* NaRh₂(P₂O₇)₂ (P-1): DFT (r2SCAN) volume per atom 12 Å^3/atom
* CsKHgGeTe4 (C2/c): r²SCAN+rVV10 volume per atom 39 Å^3/atom
* Mg₂Rh₅AgB₂ (P4/mbm): DFT (r2SCAN) volume per atom 13 Å^3/atom
* TaCo₂B₂ (P2₁/m): DFT (r2SCAN) volume per atom 10 Å^3/atom
* Mg₃Os₂P₂ (C2/m): DFT (r2SCAN) volume per atom 17 Å^3/atom
* BiTa3(PO4)6 (R3): DFT (r2SCAN) volume per atom 15 Å^3/atom
* Sr₂AuIn₃ (Cm): DFT (r2SCAN) volume per atom 28 Å^3/atom
* Ag2MgSnO4 (C2/m): DFT (r2SCAN) volume per atom 13 Å^3/atom
* BaSiGe (P2/c): DFT-PBEsol volume per atom 26 Å^3/atom
* TbTiTaN₄ (P2₁/c): DFT (r2SCAN) volume per atom 11 Å^3/atom
* cubic zirconium trialuminide: HISS volume per atom 17 Å^3/atom [measured: ZrAl3 (I4/mmm): volume 17.28 Å³/atom (diffraction)]
* boron nitride (F-43m): PET-OMAD-S (machine-learned potential) volume per atom 6 Å^3/atom [measured: volume 5.91 Å³/atom (diffraction)]
* ZrW₂S₅Se (Cm): r²SCAN+rVV10 volume per atom 20 Å^3/atom
* Mn₂OsSi (Pmmm), -1.2% biaxial strain parallel to (100): DFT-PBEsol (remark: doubtful) volume per atom 12 Å^3/atom
* HgZn3S2Se2 (Pm), +3% uniaxial strain along [100]: hybrid DFT (HSE06) volume per atom 23 Å^3/atom
* Cs₃PoF₈ (I-42m): DFT (r2SCAN) volume per atom 21 Å^3/atom
* NaTl₂PSe₄ (I-42m): r²SCAN+rVV10 volume per atom 27 Å^3/atom
* V₂AuC (R3m): DFT (r2SCAN) volume per atom 12 Å^3/atom
* ErTi₃N₄ (P6₃/mmc): DFT-PBEsol volume per atom 10 Å^3/atom
* Na2SO4 (Cmcm): DFT (r2SCAN) volume per atom 12 Å^3/atom [measured: volume 12.57 Å³/atom (diffraction)]
* Nb₁₂Ga₃Sn (Pmmm): DFT (r2SCAN) volume per atom 18 Å^3/atom
* HfCu4ZnAl2 (P4/mmm): DFT (LDA) volume per atom 13 Å^3/atom
* La₃Pd₄Cu₄ (Immm): DFT (r2SCAN) volume per atom 20 Å^3/atom
* NaLaAg₂(BO₃)₂ (P2₁/c): hybrid DFT (HSE06) volume per atom 13 Å^3/atom